r²SCAN run on Au3Sc2Ca in P4/mmm finished: mean atomic volume = 20.7 Å3/atom
r2SCAN+U run on La2NiCoO6 in P21/c finished: average atomic basin volume of lanthanum from Bader analysis = 17.0 Å3, average atomic basin volume of nickel from Bader analysis = 7.8 Å3, average atomic basin volume of cobalt from Bader analysis = 6.7 Å3, average atomic basin volume of oxygen from Bader analysis = 11.0 Å3
r²SCAN run on EuMgZn in P-62m, 151Eu Mössbauer spectrum finished: Eu Mössbauer isomer shift with respect to EuF3 = -7.3 mm/s, europium nuclear quadrupole coupling e²Qq = 4.20 mm/s, zz component of the Eu electric-field-gradient tensor in its principal axis system = 3.34 ×10²¹ V/m², (Vxx − Vyy)/Vzz at the Eu site = 0.62
r²SCAN run on Nb2CrB2 in P4/mbm finished: Nb 4d projected DOS at the Fermi level (states/eV per Nb atom) = 0.22, Cr 3d projected DOS at the Fermi level (states/eV per Cr atom) = 0.69, B 2p projected DOS at the Fermi level (states/eV per B atom) = 0.078
r²SCAN run on NaZnPO4 in P21/c, at 300 K finished: frequency at 50% cumulative lattice thermal conductivity for 100 nm grains = 47 1/cm
SOGGA run on defect chalcopyrite manganese gallium selenide, parallel spin alignment finished: max. atomic spin moment ms = 4.166 Bohr magnetons; vs experiment: MnGa2Se4 (I-4): ordered moment = 4.8 μB (for Mn, neutron powder diffraction at 4.2 and 3 K)
r²SCAN run on Cu3Pt2Lu in R3m finished: CIELAB lightness = 83, CIE 1976 a* coordinate = -4, b* = 8, CIELAB chroma = 9
r2SCAN+rVV10 run on La8AsP3S4 in R-3m finished: dip position in the reflection spectrum = 750 nm, reflectance at the dip = 2 %
the study of doping limits (r2SCAN, against HSE06's band edges) run on LaNaSe2 in R-3m finished: depth of the n-type pinning level below the bottom of the conduction band = -0.17 eV, p-type Fermi-level pinning energy above the valence-band maximum = 0.66 eV, lower of the n-type and p-type doping limits = -0.17 eV
BEEF-vdW run on InSc4Se6 in P2_1/m, zinc-for-indium substitution, 1 out of 4 (remark: doubtful: it includes the strain energy of another functional's geometry) finished: substitution energy E_sub = 0.55 eV
Boltzmann equation in r2SCAN run on TiGeO4 in Cmmm, temperature: 300, grain: 20 finished: direction-averaged lattice contribution to the thermal conductivity at 300 K from Boltzmann transport theory at the r2SCAN level = 19.72 W/(m·K), lattice thermal conductivity along the least conductive direction at 300 K (BTE, r2SCAN) = 13.84 W/(m·K), ratio of largest to smallest principal lattice thermal conductivity at 300 K from the phonon Boltzmann equation at the r²SCAN level = 2.08, mean fractional phonon linewidth at T = 300 K from r²SCAN Boltzmann transport calculations = 2.33 %, ratio of coherence conductivity κc to total lattice thermal conductivity κL at 300 K (BTE with the r2SCAN functional) = 2.41 %, direction-averaged κL (r2SCAN, 300 K, 20 nm grains) = 8.6 W/(m·K)
HSEsol run on LuNiSi3 in Cmmm finished: Debye temperature (ΘD) = 505 K